According to r2SCAN with spin–orbit coupling, Ag3VO4 (I-42m) (remark: The undoped crystal's own electrons and holes change the coefficient by 10 μV/K or more up to 10¹⁸ per cm³ at 600 K and up to 10¹⁹ at 900 K, and the second set's often at heavier doping and lower temperature too. Those values, of which some even have their sign reversed, hang on the gap, and on giving electrons and holes the same relaxation time. r2SCAN usually makes a gap too narrow. HSE06 gives these bands a gap of 1.98 eV) has an intrinsic carrier concentration ni at T = 600 K of 5.6e+16 cm^-3 and an intrinsic carrier concentration ni at T = 900 K of 1.6e+18 cm^-3. According to r²SCAN, SnPtRh6 (C2/m) has a number of electrons in occupied 5p states per Sn atom of 2.6 and an occupied Sn 5p band center relative to the Fermi level of -4.49 eV. At the r²SCAN level, GaY4Se3 (Pm-3m) shows a volume of 24.4 A^3/atom. According to PBE0, a pair made of a N-site vacancy and a Si-site vacancy in β-Si3N4 has a metastable transition level ε(-/2-) measured from the VBM of 2.79 eV and a metastable transition level ε(2-/3-) measured from the VBM of 2.78 eV. According to r2SCAN with spin–orbit coupling, Li2RbTeCl (I4mm) has a VB spin splitting of 0.00 meV and a SOC-induced conduction-band spin splitting of 0.00 meV. According to r2SCAN+rVV10 with HSE06 band edges, a C-on-As substitution in Sn8Ba13Si6As22 (I-42m) (on the 8g position, fractional coordinates 0.19, 0, 0.5) (remark: further charges may be stable) has an acceptor ionization energy (0/-) of 0.07 eV and a transition level ε(0/-) measured down from the CBM of 1.11 eV. According to HSE06, chalcopyrite CdSiAs2 (I-42d) has a theoretical Eg^dir of 1.47 eV. In experiments on it, the band gap is 1.55 eV (chalcopyrite, at Γ). At the HSE06 level, ZnNi3Y2Ge4 (P-4m2) shows a density of states within about 0.2 eV of the Fermi energy of 0.272 states/eV per atom. At the rVV10 level, BiSb3S4Br4 (P1) shows an average electron effective mass of 0.26 m₀. According to HSE06 with spin–orbit coupling, In0.125Al0.5625Ga0.3125P/In0.5Al0.5As on AlAs(001) has an electron barrier from the first layer into the second layer of 0.145 eV, a hole barrier from the first layer into the second layer of -0.511 eV, a theoretical energy gap of the first layer of 1.89 eV and a theoretical energy gap of the second layer of 1.52 eV. At the r²SCAN level, Au6Ni (C2/m) shows a ΔHf of 0.08 eV atom⁻¹. At the r2SCAN with HSE06 band edges level, a Sc-site vacancy in zircon-type VScO4 (at the allowed chemical potentials that minimize its formation energy) shows a defect formation energy E^f for a mid-gap Fermi level of 4.58 eV. At the DD-RSH-CAM level, the Se self-interstitial in Hf2N2Se (P6_3/mmc) (remark: further charges may be stable) shows a transition level ε(2+/0) measured from the VBM of 0.73 eV and a transition level ε(2+/0) measured down from the CBM of 0.82 eV. At the RPBE level, a (10-14) slab of Ni15O16 (R-3m) shows a surface energy of 0.52 J/m2. At the r2SCAN+rVV10 level, Cs2K3H5 (C2/m) shows a number of electrons in occupied 5p states per Cs atom of 6.0, a normalized first moment of the occupied Cs 5p projected density of states about the VBM of -8.11 eV, a number of electrons in occupied 3p states per K atom of 6.0, a normalized first moment of the occupied K 3p projected density of states about the VBM of -13.10 eV, a number of electrons in occupied 1s states per H atom of 1.6 and a normalized first moment of the occupied H 1s projected density of states about the VBM of -0.47 eV. According to HSE06, LiCm2IrO6 (P2_1/c) has a theoretical Eg of 1.05 eV. According to r2SCAN+U+rVV10, (NH4)2CrF6 (P-3m1) has an effective hole mass parallel to the ab plane of 15 m₀ and a c-axis hole effective mass of 12 m₀. At the r²SCAN level, VRu5Ga4 (P4/mmm) shows a C11 of 371 GPa, a C12 of 177 GPa, a C13 of 170 GPa, a C33 of 361 GPa, a C44 of 117 GPa and a C66 of 129 GPa. At the r²SCAN level, Ag2Tl2TeS4 (C2/m) shows a ΔHf of -0.17 eV atom⁻¹. According to LDA, Ti2SrBaO6 (P4/mmm) has a theoretical direct band gap of 1.963 eV. Experiment gives Ti2SrBaO6 (alloy, Pm-3m) a smallest direct gap of 3.96 eV (film, optical transmittance). At the r²SCAN level, Sn2PdBa8 (C2/m) shows a volume of 44.3 A^3/atom. At the r²SCAN level, SnPdRh (P6_3/mmc) shows an incompressibility of 176 GPa. According to r2SCAN+rVV10 with HSE06 band edges, InAs(110) with an As2Te3(201) overlayer has a hole barrier from the film into the substrate of -0.20 eV and an electron barrier from the substrate into the film of 0.18 eV. At the HSE06 level, Rb6BrF5 (C2/m) shows a theoretical Eg^dir of 6.31 eV, a theoretical energy gap including spin-orbit interaction of 6.19 eV and a theoretical min. direct gap (incl. SOC) of 6.19 eV.